First-principles data

r²SCAN gives TiWRh6 (space group P4/mmm) an E above hull of 0.0 meV/atom, a cohesive energy (E_coh) of 6.16 eV atom⁻¹, a density of states at the Fermi level of 0.47 per eV per atom, a bare electronic specific heat coefficient γ of 8.88 mJ/(mol K²), a mass density of 12.6 g/cc and a formation energy E_f calculated with spin–orbit coupling (SOC) of -0.494 eV atom⁻¹. r2SCAN+U+rVV10 predicts that NiAl2Cl8 (space group C2/c) has a molar heat capacity at constant volume at 50 K of 80 J/(mol K), a molar heat capacity at constant volume at 100 K of 154 J/(mol K), a molar heat capacity at constant volume at 200 K of 219 J/(mol K), a molar heat capacity at constant volume at 298 K of 244 J/(mol K), a molar heat capacity at constant volume at 600 K of 266 J/(mol K) and a molar heat capacity at constant volume at 1000 K of 272 J/(mol K). r²SCAN gives hexagonal FeV3Zr2 (space group P6_3/mmc, #194) an E above hull of 7 meV/atom, a cohesive energy (E_coh) of 5.06 eV atom⁻¹, a density of states at the Fermi level of 0.81 per eV per atom, a bare electronic specific heat coefficient γ of 11.46 mJ/(mol K²) and a mass density of 6.66 g/cc. PBEsol+DMFT predicts that orthorhombic V3WC4 (space group Amm2, #38) (cell parameters taken from WSi3C4) has a linear specific heat coefficient γ of 16.904 mJ/(mol K²). As measured, InAs (F-43m) has a standard entropy of 75.7 J/(mol K) (single crystal, 298 K). r2SCAN+rVV10, harmonic predicts that zinc-blende InAs has a first phonon band gap edge ratio from r2SCAN (upper/lower, 1 when there is no gap) of 1.08, a zero-point energy (r2SCAN) of 27.3 meV/atom and a harmonic vibrational entropy at 298 K from r2SCAN of 76.8 J/(mol K). r²SCAN predicts that Zn2SiO5 (space group Imm2) has a S_vib at 50 K of 12.0 J/(mol K), a S_vib at 100 K of 42.4 J/(mol K), a S_vib at 200 K of 102.4 J/(mol K), a S_vib at 298 K of 152.8 J/(mol K), a S_vib at 600 K of 265.6 J/(mol K) and a S_vib at 1000 K of 360.0 J/(mol K). PBEsol+DMFT predicts that hexagonal NiCoAs (space group P-62m, #189) has a linear specific heat coefficient γ of 8.175 mJ/(mol K²). In experiments on V (Im-3m), the heat capacity is 24.9 J/(mol K) (298.15 K, evaluated compilation). r²SCAN gives bcc V a molar heat capacity at constant volume at 50 K of 5.1 J/(mol K), a molar heat capacity at constant volume at 100 K of 14.7 J/(mol K), a molar heat capacity at constant volume at 200 K of 21.6 J/(mol K), a molar heat capacity at constant volume at 298 K of 23.3 J/(mol K), a molar heat capacity at constant volume at 600 K of 24.5 J/(mol K) and a molar heat capacity at constant volume at 1000 K of 24.8 J/(mol K). PBEsol+DMFT gives orthorhombic NbSi2C3 (space group Imm2, #44) a linear specific heat coefficient γ of 6.282 mJ/(mol K²). r2SCAN, harmonic, at constant volume predicts that tetragonal Al2TiGe (space group I4/mmm, #139) has a constant-volume heat capacity at 298 K (r2SCAN, harmonic approximation) of 89.2 J/(mol K). PBEsol+DMFT gives the tetragonal VTi2CN2 (001) surface (space group I4/mmm, #139) (d_slab = 12.7 Å) a linear specific heat coefficient γ of 8.886 mJ/(mol K²). r²SCAN gives trigonal Ni2AcLaSb2 (space group P-3m1, #164) an E above hull of 78 meV/atom, a cohesive energy (E_coh) of 4.58 eV atom⁻¹, a density of states at the Fermi level of 0.33 per eV per atom, a bare electronic specific heat coefficient γ of 4.68 mJ/(mol K²), a mass density of 8.13 g/cc and a formation energy E_f calculated with spin–orbit coupling (SOC) of -0.939 eV atom⁻¹.